- LiTlF4 (scheelite, I41/a, Z = 4): unit cell volume (experimental) 278 Å³
- GaN (zincblende, F-43m, 8 atoms per cell, transmission electron microscopy): unit cell volume (experimental) 94 Å³
- SrBiIO2 (Cmcm, 20 atoms per cell, diffraction): unit cell volume (experimental) 456 Å³
- TiS2 (CdI2 type, P-3m1, 3 atoms per cell, single crystal, X-ray diffraction): unit cell volume (experimental) 57 Å³
- CeAuGe (P63mc, 6 atoms per cell, 15 K, neutron powder diffraction): unit cell volume (experimental) 135 Å³
- CuFeS2 (tetragonal, I-42d, Z = 4): unit cell volume (experimental) 290 Å³
- Cr2GeC (P63/mmc, Z = 2, 295 K, powder XRD): unit cell volume (experimental) 91 Å³
- PtP2 (C2 (pyrite type), Pa-3, 12 atoms per cell, diffraction): unit cell volume (experimental) 184 Å³
- RbCdF3 (Pm-3m, 5 atoms per cell): unit cell volume (experimental) 85 Å³
- Mn2SnO4 (spinel, Fd-3m, 56 atoms per cell, X-ray diffraction): unit cell volume (experimental) 700 Å³
- Zn2TiO4 (spinel, Fd-3m, Z = 8): unit cell volume (experimental) 608 Å³
- CsTbS2 (R-3m, hexagonal axes, 12 atoms per cell): unit cell volume (experimental) 350 Å³
- GaSe (rhombohedral, R3m, Z = 6, 298 K, hexagonal axes): unit cell volume (experimental) 291 Å³
- CsTbF5 (Cmce, 56 atoms per cell, 293 K, diffraction): unit cell volume (experimental) 937 Å³
- TbCrO3 (Pnma, 20 atoms per cell, powder, 295 K, X-ray Rietveld): unit cell volume (experimental) 222 Å³
- AuAl2 (C1, Fm-3m, 12 atoms per cell): unit cell volume (experimental) 216 Å³